Reported measurements

As measured, FeSe2 (Pa-3, Z = 4, powder) is found to have a cell volume of 192.7 Å³.

As measured, Th3Bi4 (D7_3 (Th3P4 type), I-43d, 28 atoms per cell) is found to have a cell volume of 874.3 Å³.

W3P (Fe3P type, I-4, Z = 8) was studied experimentally, and its cell volume equals 470.3 Å³.

As measured, C2H3O2N2 (P-1, 36 atoms per cell, 120 K, diffraction) is found to have a cell volume of 321.2 Å³.

As measured, ErSF (P4/nmm, Z = 2, single crystal, 293 K, single-crystal X-ray diffraction) is found to have a cell volume of 95.61 Å³.

As measured, NbAgSe2O7 (Cmcm, Z = 4, 293 K, diffraction) is found to have a cell volume of 620.4 Å³.

As measured, Ca(OH)Cl (Cd(OH)Cl type (C27), P63mc, Z = 2) is found to have a cell volume of 127.7 Å³.

H12PtC6S3I2 (P212121, 96 atoms per cell, 296 K, diffraction) was studied experimentally, and its cell volume equals 1235 Å³.

As measured, Ag (fcc, Fm-3m, 4 atoms per cell, in calcined multiphase oxide composite powder, XRD Rietveld refinement) is found to have a cell volume of 68.42 Å³.

Ca5(PO4)3F (apatite, P63/m, Z = 2) was studied experimentally, and its cell volume equals 523.1 Å³.

As measured, Pd (fcc, Fm-3m, 4 atoms per cell, 293 K) is found to have a cell volume of 58.5 Å³.

As measured, Zn4B6SeO12 (I-43m, 46 atoms per cell, 180 K, diffraction) is found to have a cell volume of 453.3 Å³.

TiN (Fm-3m, Z = 4, 293 K) was studied experimentally, and its cell volume equals 76.17 Å³.

As measured, La5AgPb3 (P63/mcm, 18 atoms per cell, powder X-ray diffraction) is found to have a cell volume of 570.1 Å³.

As measured, LiFeMoClO4 (P21/m, Z = 2, diffraction) is found to have a cell volume of 240.8 Å³.

Mo2NiB2 (Immm, 10 atoms per cell, powder XRD) was studied experimentally, and its cell volume equals 102.9 Å³.

As measured, Nd3Se4 (Th3P4 type, I-43d, Z = 4) is found to have a cell volume of 700 Å³.

Eu5Sn3S12 (Pmc21, Z = 2, diffraction) was studied experimentally, and its cell volume equals 913.1 Å³.

TbO2 (fluorite type, Fm-3m, 12 atoms per cell) was studied experimentally, and its cell volume equals 142.2 Å³.

CsI (CsCl type, Pm-3m, Z = 1) was studied experimentally, and its cell volume equals 95.51 Å³.

As measured, SrRu2As2 (ThCr2Si2-type tetragonal, I4/mmm, 10 atoms per cell, powder XRD) is found to have a cell volume of 194.6 Å³.

GdP (Fm-3m, 8 atoms per cell) was studied experimentally, and its cell volume equals 186.2 Å³.

As measured, Be2W (P63/mmc, Z = 4, powder X-ray diffraction) is found to have a cell volume of 125.5 Å³.

As measured, C8H12MnN2O2S2 (P-1, Z = 1, 298 K, diffraction) is found to have a cell volume of 331.6 Å³.

As measured, CrO2 (rutile, P42/mnm, 6 atoms per cell, diffraction) is found to have a cell volume of 57.07 Å³.

Pu2SO2 (P-3m1, Z = 1, diffraction) was studied experimentally, and its cell volume equals 90.67 Å³.

As measured, PrScO3 (orthorhombic perovskite, Pnma, Z = 4, Pnma setting, powder X-ray diffraction) is found to have a cell volume of 260 Å³.

BaNi2(VO4)2 (R-3, hexagonal axes, 39 atoms per cell) was studied experimentally, and its cell volume equals 489.2 Å³.

AgF (NaCl structure, Fm-3m, 8 atoms per cell) was studied experimentally, and its cell volume equals 120.3 Å³.

BaMnF4 (Cmc21, Z = 4, 296 K, diffraction) was studied experimentally, and its cell volume equals 387 Å³.

BeCo (CsCl type, Pm-3m, Z = 1, 298 K) was studied experimentally, and its cell volume equals 17.78 Å³.

As measured, AuAl2 (C1, Fm-3m, 12 atoms per cell) is found to have a cell volume of 215.5 Å³.